{"formula": "NbCo6Ti5", "sg": "#65", "xc": "DFT (r2SCAN)", "remark": "doubtful", "volume [Å³/atom]": 13.5}
{"formula": "Cd4ZnO5", "sg": "R3m", "xc": "r2SCANh", "volume [Å³/atom]": 15.2}
{"formula": "Hf2NiPtCu2Al2", "sg": "#115", "xc": "DFT (r2SCAN)", "volume [Å³/atom]": 14.9}
{"formula": "TiWRhGa", "sg": "#44", "xc": "hybrid DFT (HSE06)", "volume [Å³/atom]": 14.7}
{"formula": "AgZn4Al2", "sg": "#12", "xc": "DFT (PBEsol)", "volume [Å³/atom]": 15.7}
{"formula": "Bi2MnSnS6", "sg": "#12", "xc": "r2SCAN+rVV10", "volume [Å³/atom]": 22.0}
{"formula": "Sc4IrGe8", "sg": "#25", "xc": "DFT (r2SCAN)", "volume [Å³/atom]": 18.3}
{"formula": "Ag4Ni2TeO7", "sg": "C2", "xc": "r2SCAN+U", "volume [Å³/atom]": 13.8}
{"formula": "Hf3InP2", "sg": "#194", "xc": "DFT (r2SCAN)", "volume [Å³/atom]": 19.7}
{"formula": "CsAuS", "sg": "#63", "xc": "DFT (r2SCAN)", "volume [Å³/atom]": 34.0}
{"formula": "MgAs2O6", "sg": "P-31m", "case": "-1.6% uniaxial strain along [11-20]", "xc": "DFT (PBEsol)", "volume [Å³/atom]": 10.0}
{"formula": "C9H3FMn2O6", "sg": "#15", "xc": "r2SCAN+rVV10", "volume [Å³/atom]": 11.3, "experimental value": "volume 11.57 Å³/atom (150 K, diffraction)"}